Experimental results

Q: What unit-cell volume has been measured for H10C2N2O5 (P21212, 38 atoms per cell, diffraction)?
A: 308.7 Å³.

Task: give the experimental result for H11C4SNO2 (Pmn21, 38 atoms per cell, 100 K, diffraction).
Answer: unit-cell volume 337.7 Å³

Q: What unit-cell volume has been measured for TlC2Br2O (Cmcm, Z = 8, diffraction)?
A: 1372 Å³.

Task: give the experimental result for H7C6INCl (Pca21, Z = 4, 123 K, diffraction).
Answer: unit-cell volume 875.9 Å³

Task: give the experimental result for TiB2 (P6/mmm, Z = 1, diffraction).
Answer: unit-cell volume 25.76 Å³

Task: give the experimental result for ThNi (Pnma, Z = 8, diffraction).
Answer: unit-cell volume 345.7 Å³

Task: give the experimental result for LuGeRh (Pnma, Z = 4, diffraction).
Answer: unit-cell volume 212.8 Å³

Task: give the experimental result for Ag6Ge2O7 (P21, 60 atoms per cell, diffraction).
Answer: unit-cell volume 869.9 Å³

Task: give the experimental result for Na2Bi5AuO11 (P4/mbm, Z = 2, diffraction).
Answer: unit-cell volume 574.5 Å³

Task: give the experimental result for PbS2O3 (Pbca, 48 atoms per cell, 293 K, diffraction).
Answer: unit-cell volume 800.4 Å³

Q: What unit-cell volume has been measured for H2C4IBrN2 (Pnma, 40 atoms per cell, 293 K, diffraction)?
A: 670 Å³.

Q: What unit-cell volume has been measured for BaTb2ZnO5 (Pnma, 36 atoms per cell, diffraction)?
A: 509.5 Å³.

Task: give the experimental result for C10H4ClMnO4S (P-1, Z = 2, 133 K, diffraction).
Answer: unit-cell volume 561.9 Å³

Task: give the experimental result for H2O (ice VIII, I41/amd, 24 atoms per cell, 110 K).
Answer: unit-cell volume 161 Å³

Task: give the experimental result for ZrSi2 (Cmcm, Z = 4, diffraction).
Answer: unit-cell volume 201.5 Å³

Task: give the experimental result for Rb2FeF4 (K2NiF4 type, I4/mmm, Z = 2).
Answer: unit-cell volume 236 Å³